r²SCAN with spin–orbit coupling gives tetragonal CsSeTl [P4/nmm, tetragonal] a r2SCAN gap with the coupling of 1.27 eV.
r²SCAN with spin–orbit coupling gives rhombohedral Ba3LaNb3O12 [R3m, rhombohedral] a r2SCAN gap with the coupling of 3.27 eV. Experiment gives Ba3LaNb3O12 (R-3) a band gap of 4.07 eV (powder, diffuse reflectance onset).
r²SCAN with spin–orbit coupling predicts that monoclinic Cd2K2S2Se [C2/m, monoclinic] has a r2SCAN gap with the coupling of 1.27 eV.
r²SCAN with spin–orbit coupling predicts that orthorhombic Cs2HfLi2Se4 [C222, orthorhombic] has a r2SCAN gap with the coupling of 2.96 eV.
r²SCAN with spin–orbit coupling predicts that monoclinic Cl8H2PbSn [C2/m, monoclinic] has a r2SCAN gap with the coupling of 3.23 eV.
r²SCAN with spin–orbit coupling predicts that trigonal BaO6PdSe [P312, trigonal] has a r2SCAN gap with the coupling of 1.89 eV.
r²SCAN with spin–orbit coupling predicts that monoclinic Cs2Li2Te4Th [C2/m, monoclinic] has a r2SCAN gap with the coupling of 1.65 eV.
r²SCAN with spin–orbit coupling gives monoclinic C12H12Cl6Cu2Zr [P21/m, monoclinic] a r2SCAN gap with the coupling of 2.13 eV.
r²SCAN with spin–orbit coupling predicts that Cs2SnBr2F4 [I4/mmm] has a r2SCAN gap with the coupling of 3.95 eV.
r²SCAN with spin–orbit coupling gives monoclinic CdH6Na4 [Cc, monoclinic] a r2SCAN gap with the coupling of 4.45 eV.
r²SCAN with spin–orbit coupling predicts that monoclinic BaCd2K2O4 [C2/m, monoclinic] has a r2SCAN gap with the coupling of 1.80 eV.
r²SCAN with spin–orbit coupling gives monoclinic LaLi2Te4Y [P2/m, monoclinic] a r2SCAN gap with the coupling of 1.11 eV.
r²SCAN with spin–orbit coupling gives monoclinic CaO8SnV2 [C2/m, monoclinic] a r2SCAN gap with the coupling of 3.48 eV.
r²SCAN with spin–orbit coupling predicts that orthorhombic K2Ni3S4 [Fmmm, orthorhombic] has a r2SCAN gap with the coupling of 0.92 eV.
r²SCAN with spin–orbit coupling gives trigonal As2Mg2Sr [P-3m1, trigonal] a r2SCAN gap with the coupling of 1.64 eV.
r²SCAN with spin–orbit coupling gives monoclinic AlBe3H9 [Cc, monoclinic] a r2SCAN gap with the coupling of 4.64 eV.
r²SCAN with spin–orbit coupling gives orthorhombic BCCa3Cl2N [Pnma, orthorhombic] a r2SCAN gap with the coupling of 2.44 eV.
r²SCAN with spin–orbit coupling predicts that Ba2SrF6 [Immm] has a r2SCAN gap with the coupling of 7.36 eV.
r²SCAN with spin–orbit coupling gives MgZnTi2O6 [C2/c] a r2SCAN gap with the coupling of 3.78 eV.
r²SCAN with spin–orbit coupling gives monoclinic BaCaGeSe4 [P21/m, monoclinic] a r2SCAN gap with the coupling of 1.90 eV.
r²SCAN with spin–orbit coupling gives orthorhombic BiCsO6U [Imma, orthorhombic] a r2SCAN gap with the coupling of 1.28 eV.
r²SCAN with spin–orbit coupling gives wolframite-type scandium tantalate a r2SCAN gap with the coupling of 4.65 eV.
r²SCAN with spin–orbit coupling gives riotintoite (Al(SO4)(OH)·3H2O) a r2SCAN gap with the coupling of 6.42 eV.
r²SCAN with spin–orbit coupling predicts that orthorhombic H5LuOs [Cmcm, orthorhombic] has a r2SCAN gap with the coupling of 1.66 eV.